DFT results

According to r2SCAN with HSE06 band edges, the O vacancy in NaHf2(AsO4)3 (R-3c, rhombohedral) (site 36f at 0.01 0.19 0.19, in the growth that favours it most) (remark: further charges may be stable) has a defect formation energy at mid-gap of 0.98 eV.
At the r²SCAN level, AgPTe (Pnma, orthorhombic) shows a bulk elastic modulus of 49 GPa.
At the r2SCAN+rVV10 level, Y4AlTeSe2 (P2/m, monoclinic) shows a Te 5p PDOS per atom integrated over occupied states of 4.5, a mean energy of the filled tellurium 5p states measured from the Fermi level of -4.28 eV, a Se 4p PDOS per atom integrated over occupied states of 4.6 and a mean energy of the filled selenium 4p states measured from the Fermi level of -4.85 eV.
At the r²SCAN level, Ba3InRu2O9 (P63/mmc) shows an atomic volume of 14 Å3/atom. In the lab, Ba3InRu2O9 (P63/mmc) shows a volume of 14.11 Å³/atom (diffraction).